Computed values

SrPdSn3 (I4mm) was studied in r2SCAN meta-GGA (remark: without LO-TO splitting), where its highest zone-center phonon equals 184 cm⁻¹.

Within EAM (force field), Ti2CuAg3 (P-6m2) (remark: without LO-TO splitting) is found to have a highest zone-center phonon of 294 cm⁻¹.

Within PET-MAD-S 1.6 (machine-learned potential), ZrNbSb (I4/mmm) (+1% biaxial strain in the (100) plane) (remark: without LO-TO splitting) is found to have a highest zone-center phonon of 219 cm⁻¹.

Within r²SCAN+U, mawbyite (PbFe2(AsO4)2(OH)2) (remark: without LO-TO splitting) is found to have a highest zone-center phonon of 3450 cm⁻¹.

tetragonal zirconium tin sulfide ZrSnS4 (I-4) was studied in r2SCAN meta-GGA (remark: without LO-TO splitting), where its highest zone-center phonon equals 381 cm⁻¹.

AlSb (F-43m) was studied in r²SCAN+rVV10 (remark: without LO-TO splitting), where its highest zone-center phonon equals 317 cm⁻¹. In experiments on it, the highest zone-centre phonon is 319 cm⁻¹ (infrared reststrahlen reflectivity).

hexagonal hafnium scandium cobalt antimonide Hf3Sc3CoSb2 (P-62m) was studied in DFT (PBEsol) (remark: without LO-TO splitting), where its highest zone-center phonon equals 226 cm⁻¹.

rhombohedral titanium ditelluride (R-3m) was studied in r²SCAN+rVV10 (remark: has imaginary modes; without LO-TO splitting), where its highest zone-center phonon equals 265 cm⁻¹.

Within DFT (PBEsol), tetragonal Al2B3N5 (I-4m2) (at 5 GPa) (remark: without LO-TO splitting) is found to have a highest zone-center phonon of 1136 cm⁻¹.

monoclinic RbCa(NH2)3 (C2/c) was studied in r2SCAN meta-GGA (remark: has imaginary modes; without LO-TO splitting), where its highest zone-center phonon equals 3494 cm⁻¹.

Within DFT (PBEsol), LaCu2Ga3 (P6/mmm) (-0.8% biaxial strain in the (10-10) plane) (remark: without LO-TO splitting) is found to have a highest zone-center phonon of 252 cm⁻¹.

1T-rhodium ditelluride (P-3m1) was studied in r²SCAN+rVV10 (remark: without LO-TO splitting), where its highest zone-center phonon equals 193 cm⁻¹.